DFT results

Crystal; Symmetry; Case; Method; Computed VBM–CBM gap [eV]; lab value
YCuS2; P3m1; -; DFT (r2SCAN); 1.58; -
Ba23SnMo8O48; #1; -; r²SCANh; 2.48; -
ordered Mg0.2Hg0.8Se0.8Te0.2; #119; -; DFT-PBEsol; 0.00; -
KRhSeS; #160; -; hybrid DFT (HSE06); 2.02; -
BaY; #194; -; HISS+SOC; 0.00; -
gallium(III) telluride; #44; -; PBE0; 1.64; Ga2Te3 (F-43m): band gap 1.1 eV (298 K)
(001) SrPd2Sb surface; #62; t_film = 9.5 Å; hybrid DFT (HSE06); 0.00; -
WTe2; R3m; -; hybrid DFT (HSE06); 1.38; WTe2 (1T' monolayer, Pmn21): band gap 0.06 eV (monolayer, film, doped, ARPES)